At the HSE06 + spin-orbit coupling level, Ag$_2$CaTe$_2$ (space group P-3m1, No. 164) shows a Seebeck coefficient along a at zero doping and T = 900 K of -431 uV/K and a Seebeck coefficient S$_c$ of the undoped material at 900 K of -538 uV/K.

At the r²SCAN+rVV10 level, NaB3H8 (space group Pmmn) shows a magnetic moment of 0.00 μ_B/atom.

According to DFT (r2SCAN), Al$_{16}$Rh$_3$Sc$_4$ (space group P4/mmm, No. 123) has an average QTAIM atomic volume of Sc of 11.9 Å^3, an average QTAIM atomic volume of Rh of 35.6 Å^3 and an average QTAIM atomic volume of Al of 14.8 Å^3.

According to r²SCAN+rVV10, C$_6$H$_{14}$O (space group C2/m, No. 12) has an atomic volume of 7.6 Å^3/atom. Experimentally, it has a volume of 8.32 Å³/atom (123 K, diffraction).

At the r²SCAN+rVV10 level, C$_{15}$H$_{11}$FN$_2$O$_3$S (space group P-1, No. 2) shows a distance to the convex hull of 273 meV/atom, a cohesive energy of 5.17 eV/atom and a density ρ of 1.60 g/cm3.

According to DFT-LDA, Al4CoCuIr2 (space group C222, #21) has a formation energy of -0.63 eV/atom.

At the DFT (r2SCAN) level, Hf3Co4Pd2In3 (space group I4/mmm) shows a magnetic moment of 0.00 μ_B/atom.

According to hybrid DFT (HSE06), SrCeTcN4 (space group P21/m) has a maximum absolute site-projected moment within Ce spheres of 0.92 Bohr magnetons.

At the BEEF-vdW level, HfZrTiS3Se3 (space group Cm) shows an energy of mixing ΔE$_{mix}$ (reference states: HfZr$_2$S$_3$Se$_3$ and HfTi$_2$S$_3$Se$_3$, both in space group Cm) of 6.926 meV/atom.

According to DFT (r2SCAN), PaGeO$_4$F (space group C2/m, No. 12) has a distance to the convex hull of 31 meV/atom, a cohesive energy of 6.21 eV/atom, a density ρ of 6.09 g/cm3 and a formation energy per atom including spin-orbit coupling of -3.007 eV/atom.

According to r²SCAN+rVV10, NaGa2PaCl8 (space group P2/m) has an n-type DOS effective mass of 31 mₑ, a CB effective density of states at 300 K of 4.3e+21 per cm³, a splitting between the lowest and second-lowest conduction bands of 0.25 eV, a hole effective mass of 4.2 mₑ, an in-plane hole effective mass of 4.9 mₑ and a DOS effective mass m*$_{DOS}$ (holes) of 3.4 mₑ.

According to vdW-DF2, Ga$_3$ZnSi$_4$ (space group Imm2, No. 44) has a theoretical band gap of 0.00 eV.

According to r²SCAN+rVV10 shifted to the HSE06 gap, ScCuCaTe$_3$ (space group P2$_1$/m, No. 11) has a refractive index at 589 nm for light polarized at 36° to a of 3.39, a refractive index n$_b$ at 589 nm of 3.78 and a 589 nm refractive index for polarization 49° off the c-axis of 4.25.

At the DFT (r2SCAN) level, Au$_2$Ca$_3$ (space group R-3, No. 148) shows an elastic stiffness constant C$_{15}$ of -1.0 GPa.

According to r²SCAN with HSE06 band edges, a B dopant on a Sn site in SnCaSr (space group Pnma, No. 62) has an unpaired-electron count n$_{unp}$ at a net charge of 0 of 1 and an unpaired-electron count n$_{unp}$ at a net charge of -1 of 0.00.

At the r²SCAN+rVV10 level, SnGa$_2$MgAs$_4$ (space group I-42m, No. 121) shows a highest lattice vibrational frequency of 339 cm^-1, a highest longitudinal-optic mode frequency at the Brillouin zone centre of 339 cm^-1, a first moment of the normalized phonon density of states of 178 cm^-1, a θ$_D$ (from mean phonon frequency) of 341 K, a largest gap in the phonon spectrum of 42 cm^-1 and a zero-point energy correction of 33.1 meV/atom.